When tetragonal AgBiOS (#129) is calculated with HSE06+D3, the theoretical VBM–CBM gap is 1.4 eV. As measured, it has a band gap of 1.5 eV (tetragonal ZrSiCuAs type, powder, diffuse reflectance UV-Vis).
When monoclinic BeB2Se4 (#7) is calculated with r2SCAN, the V/N is 17 Å³ per atom.
When cubic Ti4Mn3Cu (#229) (spin polarisation off) is calculated with r2SCAN, the V/N is 13 Å³ per atom.
We ran r2SCAN+D4 on triclinic PI4Cl3 (#2) and found that its volumetric mass density is 3.45 g/cm3.
We ran PW91 on the (010) face of CdSb-type ZnAs (3.7 Å thick) (remark: doubtful: it includes the strain energy of another functional's geometry) and found that its E_surf is 0.4 J/m².
When tetragonal Tl2Be5S6 (#115) is calculated with r2SCAN, the heat of formation is -0.8 eV per atom.
When monoclinic BiSbS2I2 (#11) is calculated with r2SCAN+rVV10, the lowest optical phonon frequency at Γ is 19 cm⁻¹, the highest Γ-point phonon frequency including LO–TO splitting is 326 cm⁻¹ and the mean infrared-active phonon frequency is 22 cm⁻¹.
We ran r2SCAN+U+rVV10 on monoclinic FeOBr (#14) and found that its volumetric mass density is 4.00 g/cm3 and its decomposition energy ΔEd (compound minus competing phases) is 101 meV per atom.
When orthorhombic BC2N (#59) is calculated with r2SCANh, the magnetic moment per atom is 0.0 μ_B/atom.
We ran LDA on the (110) surface of zinc-blende AlAs (F-43m) (6.1 Å film) and found that its surface EA is 5.2 eV. When AlAs (F-43m) is measured, the surface electron affinity is 3.5 eV (approximate value).
We ran r2SCAN on MgBeSi (P63/mmc) and found that its r2SCAN square-wire resistivity ρ (w = 8 nm, T = 300 K) is 39.6 μΩ·cm.
When rhombohedral Cs2Nb3TcO12 (#160) is calculated with BEEF-vdW, the volumetric mass density is 4.58 g/cm3.
We ran LDA on tetragonal Ac2CdH2 (#139) and found that its V/N is 22 Å³ per atom.
When triclinic Mg8O7F2 (#2) is calculated with r2SCAN+rVV10, the volumetric mass density is 3.39 g/cm3 and the cohesive energy per atom is 5.21 eV per atom.
We ran DD-r2SCANH with spin-orbit coupling on rhombohedral Ba3Ge2O4Te3 (#160) and found that its theoretical VBM–CBM gap is 2.9 eV. Experimentally, it has a band gap of 2.08 eV (trigonal).
When the (01-11) face of trigonal Nd2TeS2 (#164) is calculated with r2SCAN, the E_surf is 0.5 J/m².